crystal & space group & system & functional & result & experiment \\
\hline
CsNbMoO6 & Ima2 & start: r²SCAN & G0W0@r2SCAN & ΔEg (direct minus fundamental, G0W0 from r²SCAN) 0.05 eV & - \\
CaV2F6 & Fddd & - & r²SCAN & ρ_calc 3.51 g/cm³; decomposition energy (negative if stable) 34 meV per atom; cohesive energy 5.26 eV atom⁻¹ & - \\
SrBi2Te4 & R-3m & - & HSE06 with spin-orbit coupling & HSE06+SOC band gap 0.32 eV; E_inv (HSE06, negative for inverted bands) 0.32 eV; HSE06 topological band gap 0.00 eV & - \\
fluorite-type strontium dichloride & Fm-3m & (001) in-plane biaxial strain of +3%, no out-of-plane cell relaxation & LAK & computed lowest direct bandgap 5.780 eV & unstrained SrCl2 (Fm-3m): band gap 7.5 eV (Cl K and L2) \\
CdCl2-type cadmium dibromide & R-3m & - & r2SCAN+D3(BJ) & computed lowest direct bandgap 3.587 eV & band gap 4.5 eV \\
RuAgRh2 & P3m1 & - & vdW-DF2 & density of states N(E) averaged over approximately EF ± 0.2 eV 1.669 states/eV per atom; average vF 2.503 10⁵ m/s & - \\
AgAl & P-3m1 & - & PBEsol & B0 101 GPa & - \\
antifluorite dilithium selenide & - & - & GW (G0W0@PBE) & computed electronic band gap 4.4 eV & - \\
Ti6CoSb & Pm-3 & - & r²SCAN & ρ_calc 5.97 g/cm³; decomposition energy (negative if stable) 96 meV per atom; cohesive energy 4.65 eV atom⁻¹; density of states at the Fermi energy 0.96 per eV per atom & - \\
B1 lead sulphide & - & geometry optimized from Pmmn & PBE & computed electronic band gap 0.3 eV & band gap 0.4 eV (bulk) \\
ZrS2I2 & C2/m & - & HSE06 & computed electronic band gap 2.1 eV & - \\
HfSiC2 & P3m1 & +2% axial strain in the [1-100] direction & PET-OMat-S (machine-learned potential) & average volume per atom 13 Å³/atom & - \\